Simulation summary

formula  space group  system  functional  result  measured
tetragonal Mg5 Pd4 Pt1  P4/mmm, #123  -  DFT-r2SCAN  reflectivity at 450 nm 55 %; reflectivity at 550 nm 63 %; reflectivity at 633 nm 69 %; reflectivity at 650 nm 70 %  -
Ti₂SiC MAX phase  -  -  DFT-r2SCAN  volume 12.9 Å³ per atom  -
Ce2O3  P-3m1  -  r2SCAN+U shifted to the HSE06 gap  long-wavelength index of refraction 2.07; high-frequency dielectric constant 4.27; optical constant n at 589 nm 2.13; Δn (long-wavelength limit) 0.013; Δn(589 nm) 0.009; Abbe value 17  refractive index 2.19
Ge4Se3S  P-1  -  r2SCAN+rVV10  volume 23.0 Å³ per atom  -
tetragonal La1 O1 Sb1 Zn1  P4/nmm, #129  (100)-oriented surface, La1 O1 Sb1 Zn1-terminated, with La1 O1 Sb1 Zn1 beneath  DFT-r2SCAN  energy of filled surface states above the top of the valence band 0.21 eV; mean of the two principal surface stresses (tension positive) 0.0 N/m  -
monoclinic La1 O6 Rh1 Sr1 Ti1  P2₁, #4  -  revTPSS  crystal density 6.48 g/cc  -
orthorhombic Y₂TiO₅  Pnma, #62  Ti on the Y site, 4c position, (x, y, z) = (0.14, 0.25, 0.56), growth chemical potentials minimizing the defect's E_form  r2SCAN with HSE06 band edges  defect formation energy at the valence band maximum (q = +2) -2.87 eV; defect formation energy at the valence band maximum (q = +1) -2.28 eV; defect formation energy at the valence band maximum (q = 0) 1.47 eV; defect formation energy at the valence band maximum (q = -1) 6.59 eV  -
BaLaAg2Sb2  P-3m1  -  r2SCAN+rVV10  g(EF) 0.49 per eV per atom  -
tetragonal Al2 Pt9 Rh1  P4/mmm, #123  -  DFT-r2SCAN  distance between the nearest platinum and aluminum atoms 2.74 Å; NN Pt–Pt separation 2.75 Å; distance between the nearest rhodium and platinum atoms 2.76 Å  -
monolayer PtTeSe stacked on monolayer ZrSe₂  -  -  r2SCAN+rVV10 with HSE06 band edges  barrier height for electrons going from ZrSe₂ to PtTeSe 0.354 eV  -
tetragonal Cd2 Cs1 Rb1 Sb2  P4mm, #99  -  DFT-PBEsol  bulk modulus B0 20 GPa  -
trigonal S3 Se3 Ti2 Zr1  P3m1, #156  -  rVV10  D(E) averaged from about 0.2 eV below to about 0.2 eV above EF 0.208 states/eV per atom  -
monoclinic Ag2 Ge1 Hg1 S4  Pc, #7  -  HSE06 + SOC  relaxation-time-normalized electrical conductivity of the undoped crystal along its most conductive axis at 900 K 0.00047 ×10¹⁸ per Ω m s; second-largest principal value of intrinsic σ/τ at 900 K 0.00042 ×10¹⁸ per Ω m s; lowest principal conductivity over scattering time at 900 K without doping 0.00041 ×10¹⁸ per Ω m s  -
orthorhombic LiCuVO₄  -  -  DFT-PBEsol  static dielectric constant κ 15.2  static permittivity 7.4 (single crystal, along a, 2 K, linear background of quasi-static polarisation loops)
tetragonal As2 Ca1 Co1  P4/nmm, #129  -  DFT-r2SCAN  Co NQCC (absolute value) 18.6 MHz; frequency of the uppermost Co NQR line 3.95 MHz  -
Ga4SnSb2Se  I-42m  (001) surface, ending in half a plane of Sb over 2 Ga  r2SCAN+rVV10  E_surf 0.90 J/m2  -